Simulation summary

cubic InP(100) with a tetragonal LaOCl(001) overlayer by r2SCAN+rVV10 => separation work 0.619 J/m², shortest interfacial contact distance 2.82 Å, potential step due to the interface dipole 0.126 eV
interface between MoNi4 and GaAs(110) by r2SCAN with HSE06 band edges (remark: this method failed its lab check) => E_c − E_F at the interface 0.61 eV, E_F − E_v at the interface 0.62 eV
C9H19O4PSi in P21 by HSE06 => calculated bandgap 6.13 eV
cubic BAs in F-43m, +2% biaxial strain in the (110) plane by HSE06 => average volume per atom 14.0 Å3/atom [experiment: unstrained BAs (F-43m): volume 13.63 Å³/atom (diffraction)]
Ca10(PO4)6S in P-3 by r²SCAN => calculated bandgap 4.36 eV
RbSrPu2I8 (rubidium strontium plutonium iodide) in P2/m by r2SCAN+U => μ_0M_s 0.22 T, P(E_F) 100 %
Ba2Cu3P4 (barium copper phosphide) in Ibam, free holes by r2SCAN + SOC (remark: The undoped crystal's own electrons and holes change the coefficient by 10 μV/K or more up to 10²¹ per cm³ at 300 K, up to 10²¹ at 600 K and up to 10²¹ at 900 K, and the second set's often at heavier doping and lower temperature too. Those values, of which some even have their sign reversed, hang on the overlap, and on giving electrons and holes the same relaxation time. r2SCAN can close a real gap. HSE06 gives these bands no gap) => maximum power factor per unit relaxation time (PF/τ) at 300 K 0.026 ×10¹⁰ W/(m K² s), maximum power factor per unit relaxation time (PF/τ) at 600 K 0.0027 ×10¹⁰ W/(m K² s), maximum power factor per unit relaxation time (PF/τ) at 900 K 0.020 ×10¹⁰ W/(m K² s)
Eu-Th-Pd compound EuThPd2 in P21/m by r²SCAN => Th NQCC (absolute value) 754 MHz, highest Th NQR frequency 213 MHz
ordered Ta0.5Nb0.5Co2 in F-43m by r²SCAN => plasma energy 2.96 eV, RMS Fermi velocity 2.67 ×10⁵ m/s, electrical resistivity times electron MFP 16.5 ×10⁻¹⁶ Ω m², degree of transport spin polarisation 16 %
4H SiC(11-20)/orthorhombic ZnSiN2(010) by r2SCAN+rVV10 with HSE06 band edges => valence band lineup (SiC measured from ZnSiN2) 1.63 eV, conduction band lineup (SiC measured from ZnSiN2) -0.108 eV
Cu-Au compound CuAu in C2/m by r²SCAN => (ρλ)_max (worst transport axis) 11.5 ×10⁻¹⁶ Ω m²
BaGeSiS4 in P21/m, Ba vacancy (V_Ba), in the growth that favours it most by r2SCAN+rVV10 with HSE06 band edges (remark: further charges may be stable) => charge-state +2 formation energy (E_F at the VB maximum) -0.33 eV, charge-state 0 formation energy (E_F at the VB maximum) 1.52 eV, charge-state -2 formation energy (E_F at the VB maximum) 4.32 eV
Li2YScSe3S in Pm by PBEsol (remark: doubtful) => static dielectric constant 21.4
HgCd2Te3 (mercury cadmium telluride) in Cmc21, free holes by HSE06 + SOC => maximum power factor per unit relaxation time (PF/τ) at 300 K 4.6 ×10¹⁰ W/(m K² s), maximum power factor per unit relaxation time (PF/τ) at 600 K 13 ×10¹⁰ W/(m K² s), maximum power factor per unit relaxation time (PF/τ) at 900 K 24 ×10¹⁰ W/(m K² s)
Co-Cu compound CoCu8 in I4/mmm by r²SCAN => density 9.12 g/cm^3, E_hull (compound itself excluded from the hull) 58 meV atom⁻¹, crystal binding energy relative to isolated atoms 3.93 eV per atom, density of states at the Fermi level 0.33 per eV per atom
Co2Ni3 in I4/mmm by r²SCAN => reflectance at 450 nm 66 %, reflectance at 550 nm 64 %, reflectance at 633 nm 65 %, reflectance at 650 nm 65 %